BeH2 (space group P3121) / DFT-PBEsol / bulk modulus B_0: 31 GPa
Pt₂CuAl (space group I-4m2, tetragonal) / SevenNet-l3i5 (machine-learned potential) / bulk modulus B_0: 187 GPa
Lu3SnB (space group Pm-3m) / DFT-r2SCAN / bulk modulus B_0: 77 GPa
Mo₃Ag (space group Pm-3m, cubic) / DFT-r2SCAN / bulk modulus B_0: 235 GPa
K3Be4As4 (space group P-6m2) / DFT-r2SCAN / bulk modulus B_0: 38 GPa
Li₃Cu (space group Pm-3m, cubic) / PET-OMat-S (machine-learned potential) / bulk modulus B_0: 21 GPa
Ag (space group Fm-3m) / DFT (LDA) / bulk modulus B_0: 137 GPa; vs experiment: bulk modulus 103.8 GPa (300 K, adiabatic)
Mg₂Si (space group Fm-3m, cubic), +1.6% axial strain in the [111] direction / DFT-PBEsol / bulk modulus B_0: 54 GPa; vs experiment: unstrained Mg2Si (Fm-3m): bulk modulus 55 GPa (Voigt average from measured stiffnesses)
Heusler MgNi₂In (space group Fm-3m, cubic) / PET-OMAD-S (machine-learned potential) / bulk modulus B_0: 114 GPa
TiMo₂Pt (space group P4₂/mmc, tetragonal) / PET-MAD-S 1.6 (machine-learned potential) / bulk modulus B_0: 206 GPa
PtMoO4 (space group C2/c) / DFT-r2SCAN / bulk modulus B_0: 79 GPa
InAuCuSb (space group P3m1) / DFT-PBEsol / bulk modulus B_0: 95 GPa
NaSbF₄ (space group R-3m, rhombohedral) / PET-MAD-S 1.6+D3(BJ) (machine-learned potential) / bulk modulus B_0: 59 GPa
ordered KBr₀.₅Cl₀.₅ (space group P4/mmm, tetragonal) / DFT-PBEsol / bulk modulus B_0: 17 GPa
CrB-type BaPb / DFT-PBEsol / bulk modulus B_0: 28 GPa
TaMo₃N₄ (space group P-6m2, hexagonal) / DFT-PBEsol / bulk modulus B_0: 374 GPa
V₂CoB₂ (space group Immm, orthorhombic) / DFT-r2SCAN / bulk modulus B_0: 291 GPa
AlB2-type MgB₂ / DFT (LDA) / bulk modulus B_0: 161 GPa; vs experiment: bulk modulus 151 GPa
BaHfSe3 (space group Pnma) / r2SCAN+rVV10 / bulk modulus B_0: 68 GPa
Pt₂CuZn (space group I4/mmm, tetragonal) / DFT-r2SCAN / bulk modulus B_0: 205 GPa
ordered Cd₀.₅Zn₀.₅S (space group P-4m2, tetragonal) / DFT-PBEsol / bulk modulus B_0: 70 GPa
Mg3ZnS4 (space group P-43m) / DFT-PBEsol / bulk modulus B_0: 63 GPa
Ta₂CoC MAX phase, spin-restricted / DFT-r2SCAN / bulk modulus B_0: 250 GPa
NaCl-type ScSb / PET-OMat-S (machine-learned potential) / bulk modulus B_0: 64 GPa; vs experiment: bulk modulus 58 GPa (powder, synchrotron X-ray diffraction under pressure)